First-principles data

| crystal | symmetry | case | theory | remark | result | experiment |
|---|---|---|---|---|---|---|
| PbBeGeO4 | R3 | - | DFT-r2SCAN | - | theoretical density 6.06 g/cm3; E_compound − E_competing phases 25 meV per atom | - |
| orthorhombic OsB2 | Pmmn | +1.2% biaxial strain in the (010) plane | DFT-PBEsol | - | density of states N(E) averaged over approximately EF ± 0.2 eV 0.214 states/eV per atom; direction-averaged Drude plasma frequency 4.567 eV; (ρλ)_avg over directions 14.71 10⁻¹⁶ Ω m²; E_strained − E_unstrained 5.525 meV per atom; average in-plane normal stress (+ tensile, − compressive) 7.846 GPa | - |
| Ge1 O4 Te1 | Cmmm | under 5 GPa pressure | DFT-PBEsol | - | orientationally averaged effective hole mass (harmonic average) 0.563 m₀ | - |
| NiAs-type palladium monotelluride | - | (0001)-plane biaxial strain: +1.5% | DFT-PBEsol | - | (0001) out-of-plane strain -1.371 % | - |
| KNaCo4As4 | P4/mmm | - | DFT-r2SCAN | - | magnetic moment per atom 0.00 μB per atom | - |
| Ag3 Ga2 Mg1 | P-3m1 | - | DFT-PBE | - | theoretical density 7.48 g/cm3; E_compound − E_competing phases 24 meV per atom; cohesive energy (E_coh) 2.48 eV per atom; Fermi-level density of states 0.28 per eV per atom | - |
| rhombohedral germanium monotelluride | - | (0001)-plane biaxial strain: +2% | DFT-PBEsol | - | Voigt–Reuss–Hill shear modulus 22.76 GPa; Young's modulus E in the Hill approximation 57.40 GPa; single-crystal elastic constant C11 95.87 GPa; single-crystal elastic constant C12 14.72 GPa; single-crystal elastic constant C13 23.50 GPa | unstrained GeTe (R3m): shear modulus 20 GPa (resonant ultrasound spectroscopy at room temperature), Young's modulus 50.9 GPa (resonant ultrasound spectroscopy at room temperature) |
| zinc-blende BP | F-43m | - | GW (G0W0 from PBEsol) | - | theoretical Eg (direct) 4.314 eV | BP (F-43m): smallest direct gap 4.25 eV (film, photo- and electroreflectance) |
| Br4 Cl4 Li6 V1 | I4/mmm | - | DFT-PBEsol | - | largest single-site spin moment (m_max) 2.490 μ_B | - |
| SiO2 | P6222 | +2% uniaxial strain along [11-20] | PBE0@PBE | - | theoretical Eg (direct) 8.340 eV | unstrained SiO2 (P42/mnm): optical gap 8.75 eV (single crystal, 290 K, optical absorption threshold) |
| Cu1 Ga2 I7 | P1 | - | r2SCAN+rVV10 | - | E_f -0.48 eV per atom | - |
| L12 LuPt3 | Pm-3m | - | DFT-PBEsol | - | density of states N(E) averaged over approximately EF ± 0.2 eV 0.693 states/eV per atom; mean magnitude of the group velocity on the Fermi surface 3.946 10⁵ m/s; Voigt–Reuss–Hill shear modulus 95.78 GPa; Young's modulus E in the Hill approximation 249.6 GPa; single-crystal elastic constant C11 303.5 GPa; single-crystal elastic constant C12 165.4 GPa | - |
| La2 O9 Y4 | C2/m | - | DFT-PBE | - | theoretical density 5.71 g/cm3; cohesive energy (E_coh) 7.02 eV per atom | - |
| ThP2 | Fm-3m | - | r2SCAN+rVV10 | the magnetic order is undecided | magnetic moment per atom 0.00 μB per atom | - |
| F4 Fe1 V1 | P21/c | - | r2SCAN+U | - | theoretical density 4.08 g/cm3; E_compound − E_competing phases 1 meV per atom | - |
| Ba7 Ca1 O24 Ti8 | R3m | - | r2SCAN+rVV10 | - | pressure coefficient of the mean refractive index 12.82 10⁻³ per GPa; maximum M2 (longitudinal acoustic mode) 35.99 10⁻¹⁵ s³/kg; maximum Brillouin figure of merit n⁷p²/(ρv) 1235 10⁻⁹ m² s/kg | - |
| PbMnI4 | P2/m | - | r2SCAN+rVV10 | - | theoretical density 5.61 g/cm3; E_compound − E_competing phases 21 meV per atom; cohesive energy (E_coh) 2.81 eV per atom | - |
| sodium manganese dioxide | Pnma | - | r2SCAN+U | - | theoretical density 4.13 g/cm3; E_compound − E_competing phases 49 meV per atom | NaMnO2 (β, Pmmn): density 4.2 g/cm³ |
| Cl6 Cr1 Cs2 K1 | Fm-3m | - | r2SCAN+U | - | theoretical density 3.10 g/cm3; E_compound − E_competing phases -9 meV per atom | - |
| Ce2 O6 Ti1 | P-3m1 | - | DFT-PBE | - | theoretical Eg (direct) 1.294 eV | - |
| chalcopyrite silver aluminium telluride | - | - | PET-OMAD-S (machine-learned potential) | - | Voigt–Reuss–Hill shear modulus 16.30 GPa; Young's modulus E in the Hill approximation 43.89 GPa; single-crystal elastic constant C11 62.76 GPa; single-crystal elastic constant C12 40.91 GPa; single-crystal elastic constant C13 40.56 GPa; single-crystal elastic constant C33 58.17 GPa | - |
| ZnSO4 | Cmcm | - | DFT-r2SCAN | - | high-frequency dielectric constant ε∞ 2.93 | - |
| Er1 Os2 Ta1 | P4/mmm | - | DFT-PBEsol | - | mean atomic volume 17.1 Å3/atom | - |
| calcium chloride | Fm-3m | - | DFT-PBEsol | - | Poisson's ratio νH in the Hill approximation 0.346; vL (polycrystal) 5.000 km s⁻¹; polycrystalline shear wave velocity 2.424 km s⁻¹; Debye temperature from elastic constants 280.3 K | - |